When Ca2Ni2Ge [Fdd2, no. 43] is calculated with r²SCAN, the bulk modulus B_0 is 68 GPa.
When RuCu4Zn5 [Pmmm] is calculated with r²SCAN, the bulk modulus B_0 is 145 GPa.
We ran r²SCAN+rVV10 on LiSiB [F-43m, no. 216] and found that its bulk modulus B_0 is 122 GPa.
When Ti4Mo2Si5 [Ibam] is calculated with r²SCAN, the bulk modulus B_0 is 181 GPa.
When ScMnFeSi2 [I-4m2, no. 119] is calculated with r²SCAN, the bulk modulus B_0 is 137 GPa.
When Lu6MoO12 [R-3, no. 148] (on the lattice of Sc6MoO12) is calculated with PET-OMAD-S (machine-learned potential), the bulk modulus B_0 is 207 GPa.
When MnRuIr4 [Pmmm] is calculated with r²SCAN, the bulk modulus B_0 is 307 GPa.
We ran GGA-PBEsol on CoPd7 [Fm-3m, no. 225] (on the lattice of CoFe7) and found that its bulk modulus B_0 is 928 GPa.
When ReAl6 [Cmcm, no. 63] is calculated with r²SCAN, the bulk modulus B_0 is 122 GPa.
When MgInBi [F-43m] is calculated with SG4, the bulk modulus B_0 is 41 GPa.
When Mn3Fe8Si5 [Pm-3m] is calculated with r²SCAN, the bulk modulus B_0 is 236 GPa.
We ran r²SCAN on ScGeS [P4/nmm] and found that its bulk modulus B_0 is 94 GPa.
When MgCu2-type BaPd2 is calculated with r²SCAN, the bulk modulus B_0 is 82 GPa.
We ran r²SCAN on Heusler ScPd2Sn [Fm-3m, no. 225] and found that its bulk modulus B_0 is 137 GPa.
We ran r²SCAN on Hf3V2Ga6 [Pmmn, no. 59] and found that its bulk modulus B_0 is 123 GPa.
When FeSiB [Cmcm] is calculated with r²SCAN, the bulk modulus B_0 is 165 GPa.
We ran r²SCAN on CaAgF6 [P-1, no. 2] and found that its bulk modulus B_0 is 44 GPa.
We ran r²SCAN on Hf3TaGa2 [Fmm2, no. 42] and found that its bulk modulus B_0 is 144 GPa.
We ran r²SCAN+U+rVV10 on Mg4Co8Si16O39ClF9 [P1, no. 1] and found that its bulk modulus B_0 is 41 GPa.
When Ta3Si2 [P4/mbm, no. 127] is calculated with r²SCAN, the bulk modulus B_0 is 224 GPa.
We ran r²SCAN+U on P2-sodium cobalt oxide and found that its bulk modulus B_0 is 158 GPa.
When Li4CrSbO6 [C2, no. 5] is calculated with r²SCAN+U, the bulk modulus B_0 is 110 GPa.
We ran r²SCAN+rVV10 on Rb4Nb2OS10 [Pca21] and found that its bulk modulus B_0 is 21 GPa.
We ran PET-OMat-S (machine-learned potential) on Ti6RhTe2 [P-62m] and found that its bulk modulus B_0 is 113 GPa.
We ran SevenNet-0 (machine-learned potential) on LaLiIn5 [P4/mmm, no. 123] and found that its bulk modulus B_0 is 42 GPa.
We ran r²SCAN+rVV10 on indium(I) iodide (InI) [Cmcm, no. 63] and found that its bulk modulus B_0 is 19 GPa.
Measurements on CaFeSi2O6 (C2/c) find a bulk modulus of 118 GPa (single crystal, single-crystal X-ray P-V data to 9.97 GPa). When CaFeSi2O6 [C2/c, no. 15] is calculated with r²SCAN+U, Reuss's bound, as under hydrostatic pressure, the bulk modulus B_0 is 112 GPa.
When ScHf3N2S2 [P3m1] is calculated with GGA-PBEsol, the bulk modulus B_0 is 186 GPa.
Experimentally, Be3Mn4Si3O12S (P-43n) has a bulk modulus of 111 GPa (helvite, single crystal, single-crystal compression). When helvite (Be3Mn4Si3O12S) is calculated with RPBE, the bulk modulus B_0 is 103 GPa.
When NiAgCu2Al6 [P3m1] is calculated with GGA-PBEsol, the bulk modulus B_0 is 117 GPa.
We ran GGA-PBEsol on MgPdZn [Amm2] and found that its bulk modulus B_0 is 103 GPa.
In experiments on Mg0.6Fe0.4O (alloy, NaCl-type cubic, Fm-3m), the bulk modulus is 157 GPa (300 K, hydrostatic static compression). When Mg3Fe2O5 [P-1, no. 2] is calculated with r²SCAN+U, the bulk modulus B_0 is 171 GPa.